Simulation summary

compound	space group	case	experimental value	functional	remark	calculated band gap [eV]
VTiAs	P4/nmm	-	-	vdW-DF2	-	0.00
Ir2ZrSc	Cmmm	-	-	r²SCAN+SOC	-	0.00
Zn2SiAs2Se	I-4m2	-	-	HSE06	-	1.19
Ca8Ti15SiO40	Cm	-	-	DD-r²SCANH	-	5.59
Fe2Co3PdNi2	Cmmm	-	-	PBEsol+DMFT	-	0.00
A15 Zr3Au	Pm-3n	-	band gap 0 eV (a metal, no gap)	r²SCAN	-	0.00
C10H9NO2Se	P-1	-	-	HSE06	-	3.28
InAs	P6_3/mmc	-	InAs (F-43m): band gap 0.35 eV (bulk)	HISS	-	0.00
PdZnSrGe2	I-4m2	-	-	WC	-	0.00
AuMn3W2	P6_3/mmc	-	-	HSE06	-	0.00
Cs2AgBaCl5	Cmc21	-	-	HSE06	-	4.51
NaCuF3	P-1	-	-	HSE06	-	4.60
SnNi2SeS2	C2/m	-	-	r²SCAN	-	0.00
TlLiS	P3m1	-	-	WC	-	1.33
Ga2InAg3Se6	C2/m	ε_[100] = +4.5%, uniaxial	-	HSE06	doubtful	0.49
TaTcSb	F-43m	-	-	r²SCAN	-	0.00
Hg4MgS2Se3	R3m	ε_biax = -0.75% in the (0001) plane	-	BLYP	-	0.00
Zn2PbTl3F9	P-3m1	-	-	HSE06	-	4.93
Zn2Cd2SSeTe2	C2	1 + 1 superlattice	-	HSE06	-	1.84
PtBaSe	P6_3/mmc	-	-	HSE06	-	0.00
Mo	Im-3m	-	band gap 0 eV (a metal, no gap)	WC	-	0.00
ZnCu2GeS4	Aem2	-	ZnCu2GeS4 (wurtz-stannite, Pmn21): band gap 2.14 eV (indirect, E parallel to b, extrapolated to 0 K, polarised optical absorption)	HSE06	-	1.59
Ga4GeSb2Se	I-4	-	-	HSE06	-	0.89
Co2GdGe2	I4/mmm	-	-	LDA+U	-	0.00
Mo4GaTe8	F-43m	-	-	HSE06	-	0.75
SrSbS2F	P4/nmm	-	-	r²SCAN+rVV10	-	0.26
HfTi2S4Se2	Cm	at 2 GPa	-	HSE12	-	0.83
ordered Cs2.5K0.5Sb	P-6m2	-	-	PBEsol	doubtful: the gap is so narrow that the bands may be crossed or inverted	0.05
Li3Sc3USe8	R-3m	-	-	HSE06	-	1.83
VNiMg30O32	P4/mmm	-	-	HSE06	-	2.90
InLaSr2Te4	P2/m	-	-	HSE06	-	0.39
SiC	Pbca	-	SiC (phase not stated): band gap 3.25 eV	an optimally tuned hybrid	-	3.87